With r2SCAN, we obtain for NbP₃O₉ (space group No. 9) a bulk modulus K of 44 GPa. Calculations on Tl₂BeF₄ (thallium fluoroberyllate) (space group No. 62) with r2SCAN yield a bulk modulus K of 33 GPa. Calculations on V₆GaSi (space group No. 200) with r2SCAN yield a bulk modulus K of 193 GPa. Calculations on LiNbO3-type magnesium metatitanate with MACE-MPA-0 (machine-learned potential) yield a bulk modulus K of 155 GPa. In the lab, MgTiO3 (R-3) shows a bulk modulus of 161 GPa (single crystal, high-pressure single-crystal X-ray diffraction). With HSE06+D3, we obtain for bcc vanadium a bulk modulus K of 205 GPa. In experiments on it, the bulk modulus is 158 GPa. With r2SCAN, we obtain for IrCu₂ (space group No. 12) a bulk modulus K of 213 GPa. With r2SCAN, we obtain for Ag₂ZnSnS₄ (silver zinc tin sulfide) (space group No. 82) a bulk modulus K of 62 GPa. Calculations on InSnSb (space group No. 186) with r²SCAN+rVV10 yield a bulk modulus K of 40 GPa. With r2SCAN, we obtain for Hf₄SnC₂Sb (space group No. 187) a bulk modulus K of 149 GPa. Calculations on La₅PtSe₄ (space group No. 139) with r²SCAN+rVV10 yield a bulk modulus K of 76 GPa. Calculations on EuFe₂Al₈ (space group No. 55) with r2SCAN yield a bulk modulus K of 91 GPa. Calculations on CaAlSiN₃ (CASN) (space group No. 4) with PET-MAD-S 1.6 (machine-learned potential) yield a bulk modulus K of 172 GPa. With PBEsol, we obtain for InCdGaF6 (space group P312) a bulk modulus K of 34 GPa. With rVV10, we obtain for HfS₂Cl₂ (space group No. 2) a bulk modulus K of 28 GPa. Calculations on Hf₃N₄ (hafnium(IV) nitride) (space group No. 12) with r2SCAN yield a bulk modulus K of 208 GPa. Measurements on Hf3N4 (I-43d) find a bulk modulus of 227 GPa (powder, compression measurements). Calculations on Ag2CdSiS4 (space group Pmn21) with r2SCAN yield a bulk modulus K of 61 GPa.